Computed values

tetragonal Co1 Ru1 Si2 Sr2 [#115] / HSE12s / volume 24.2 Å³ per atom
ilmenite-type magnesium metagermanate, biaxially strained by -3% in the (10-10) plane / GGA-PBEsol / volume 9.4 Å³ per atom [measured: unstrained MgGeO3 (R-3): volume 9.67 Å³/atom (diffraction)]